formula	unit-cell volume (experimental) [Å³]
Y3ReB7 (Cmcm, 44 atoms per cell, diffraction)	527.1
PbTiO3 (tetragonal perovskite type, P4mm, Z = 1)	62.78
TbPO4 (I41/amd, Z = 4, diffraction)	291.1
AuMn (β, CsCl type, Pm-3m, Z = 1)	34.49
BaTm2NiO5 (Pnma, Z = 4, diffraction)	481.5
SbICl2F6 (Cmce, 80 atoms per cell, diffraction)	1687
TiBe3 (NbBe3 type, R-3m, hexagonal axes, Z = 9)	372.2
TaP (I41md, Z = 4, 295 K, powder X-ray diffraction)	124.9
BeTe (zincblende (sphalerite type), F-43m, Z = 4)	177.5
PdSb (B8_1 (NiAs type), P63/mmc, Z = 2)	80.54
LaSi2 (Cc (ThSi2 type), I41/amd, 12 atoms per cell)	258
CeSi4Ni9 (I4/mcm, Z = 4, diffraction)	705